Computed values

We ran r²SCAN shifted to the HSE06 gap on monoclinic RhY2SrO6 (No. 14) and found that its refractive index at long wavelengths is 2.19, its electronic permittivity is 4.80, its refractive index at 589 nm is 2.11, its birefringence at long wavelengths is 0.185, its birefringence at 589 nm is 0.520 and its onset of direct absorption at 1 per μm is 1.89 eV.
We ran r2SCAN on Ta3VRu2 (Cmmm) and found that its permittivity at 633 nm (ε1) is 0.45 and its permittivity at 633 nm (ε2) is 34.
When rhombohedral V2Sr3S8 (No. 166) is calculated with r2SCAN, the electron density of states mass is 5.4 m_e, the effective density of conduction states at 300 K is 3.2e+20 per cm³, the distance to the next conduction band is 0.17 eV, the hole mass is 0.67 m_e, the hole density of states mass is 1.5 m_e and the effective density of valence states at 300 K is 4.6e+19 per cm³.
We ran r2SCAN on tetragonal VTaHf2N2 (No. 99) and found that its bulk modulus is 243 GPa.
When La2NiPt3Sb4 (P-4m2) is calculated with r2SCAN, the absorption of a small sphere in water (400 to 700 nm) is 17 μm²/μm³ and the absorption of a small sphere in water (700 to 1350 nm) is 6.8 μm²/μm³.
We ran r²SCAN+rVV10 shifted to the HSE06 gap on orthorhombic CuRb2PS4 (No. 70) and found that its refractive index at long wavelengths is 2.01, its electronic permittivity is 4.04, its refractive index at 589 nm is 2.08, its birefringence at long wavelengths is 0.153, its birefringence at 589 nm is 0.175 and its Abbe number is 17.
When the (010) surface of V3O5F3 (Cc) (ending in F over F and 2 O, from the bulk band edges) is calculated with HSE06, the surface ionization energy is 8.36 eV.
Experiment gives AlLiO2 (P41212) a volume of 10.43 Å³/atom (345 K, diffraction). When tetragonal AlLiO2 (No. 122) (I-4 order) is calculated with MACE-MPA-0 (machine-learned potential), the volume is 10.5 Å³/atom.
When K2LaP2S7 (P21/c) is calculated with r²SCAN+rVV10, the energy above hull is 0.0 meV/atom, the cohesive energy is 4.15 eV/atom and the density is 2.74 g/cm³.
We ran HSE06 on Si on Hf's site next to a vacancy of Hf in HfSiO4 (I41/amd) (remark: the host may rearrange around Si_Hf–v_Hf(+3); the host may rearrange around v_Hf(+2)) and found that its binding energy (positive if they attract) (Si_Hf(+1) + v_Hf(+2) → Si_Hf–v_Hf(+3)) is 1.71 eV.
When monoclinic Nb2Sm5O12 (No. 12) is calculated with r2SCAN, the distance to the next valence band of its spin is 2.16 eV.
When orthorhombic Ga3Au2Mg3 (No. 63) is calculated with r2SCAN, the formation energy is -0.36 eV/atom.
We ran r2SCAN on Sc9Mg5Ni4 (P4/mmm) and found that its colour CIELAB (L*) is 76, its colour CIELAB (a*) is -1, its colour CIELAB (b*) is -2 and its colour CIELAB (C*) is 2.
We ran r2SCAN on LaMg11Pt (C2/m) and found that its states at Fermi level with spin-orbit coupling is 0.49 per eV per atom and its cohesive energy with spin-orbit coupling is 2.37 eV/atom.
When the (221) surface of La2InGe2 (P4/mbm) is calculated with r²SCAN+rVV10, the surface energy is 1.07 J/m2.
We ran PBEsol on rhombohedral Ga2Co4FeMn (No. 160) (+2.4% biaxial strain in the (11-20) plane) and found that its magnetic moment is 1.15 μB/atom.
We ran r2SCAN on orthorhombic ZrCrCuS4 (No. 74) and found that its largest spin moment within a sphere is 2.76 μB and its best other order less best altermagnet is -26 meV per magnetic atom.
We ran r2SCAN on CuZn2WO6 (P21/c) and found that its electron density of states mass is 9.6 m_e, its effective density of conduction states at 300 K is 7.5e+20 per cm³, its distance to the next conduction band of its spin is 0.00 eV, its hole mass is 9.2 m_e, its hole density of states mass is 13 m_e and its effective density of valence states at 300 K is 1.2e+21 per cm³.
When Ag3P11 (Cm) is calculated with PBEsol, the median energy of the optical transitions is 3.532 eV.
We ran PBEsol on tetragonal In8CuCoNi2 (No. 89) (on the lattice of Ni2AgCuIn8) and found that its bulk modulus is 65 GPa.
We ran r²SCAN+SOC on electrons in ZrP2O7 (Pnnm) and found that its Seebeck coefficient at 900 K (doping 1e+18 per cm³) is -687 μV/K, its Seebeck coefficient at 900 K (doping 1e+19 per cm³) is -490 μV/K, its Seebeck coefficient at 900 K (doping 1e+20 per cm³) is -300 μV/K and its Seebeck coefficient at 900 K (doping 1e+21 per cm³) is -151 μV/K.
When Hf6PdIn2 (P-62m) is calculated with r2SCAN, the states at Fermi level with spin-orbit coupling is 0.71 per eV per atom.
We ran HSE06 on tetragonal Al4Cu3La2Mg (No. 115) and found that its shear modulus (Hill average) is 36.17 GPa, its Young's modulus (Hill average) is 93.12 GPa, its elastic constant C11 is 108.6 GPa, its elastic constant C12 is 57.09 GPa, its elastic constant C13 is 57.41 GPa and its elastic constant C33 is 96.59 GPa.
We ran r2SCAN on orthorhombic InPtSr (No. 62) and found that its volume is 24.5 Å³/atom.
We ran r²SCAN+SOC on hexagonal SnAgPr (No. 186) (remark: The undoped crystal's own electrons and holes change the coefficient by 10 μV/K or more up to 10²⁰ per cm³ at 300 K, up to 10²⁰ at 600 K and up to 10²⁰ at 900 K, and the second set's often at heavier doping and lower temperature too. Those values, of which some even have their sign reversed, hang on the overlap, and on giving electrons and holes the same relaxation time. r2SCAN can close a real gap. In the DFT code and without spin-orbit coupling, HSE06 gives these bands no gap) and found that its undoped carriers of each sign (300 K) is 2.5e+20 per cm³, its undoped carriers of each sign (600 K) is 2.8e+20 per cm³ and its undoped carriers of each sign (900 K) is 3.5e+20 per cm³.
We ran PET-MAD-S 1.6 (machine-learned potential) on cubic TaPdF6 (No. 225) and found that its lowest optical phonon at the zone centre (negative if imaginary) is -47.15 cm⁻¹.
When orthorhombic CrRb2Br2Cl2 (No. 64) is calculated with r²SCAN+U+rVV10, the hole mass (along b) is 1.1 m_e, the hole mass (along c) is 1.1 m_e and the hole mass (along a) is 10 m_e.
When rhombohedral Sn3CoAu3 (No. 148) is calculated with rev-vdW-DF2 (remark: doubtful: it includes the strain energy of another functional's geometry), the formation energy is 0.01 eV/atom.
We ran PBEsol on tetragonal V2Sr3O6 (No. 139) (remark: doubtful) and found that its lowest optical phonon at the zone centre (negative if imaginary) is 94.96 cm⁻¹.
When tetragonal Pt6RhV (No. 123) is calculated with r2SCAN, the nearest neighbours (Pt–Pt) is 2.73 Å, the nearest neighbours (V–Pt) is 2.73 Å and the nearest neighbours (Rh–Pt) is 2.75 Å.
When tetragonal TaO2 (100) on a tetragonal CuGaSe2 (103) substrate is calculated with r²SCAN+rVV10 (remark: this method failed a lab check: work of separation), the work of separation is 0.798 J/m².
We ran r²SCAN+rVV10 on monoclinic Bi5Mg7 (No. 12) and found that its mean Bader charge (Mg) is 1.52 e and its mean Bader charge (Bi) is -2.12 e.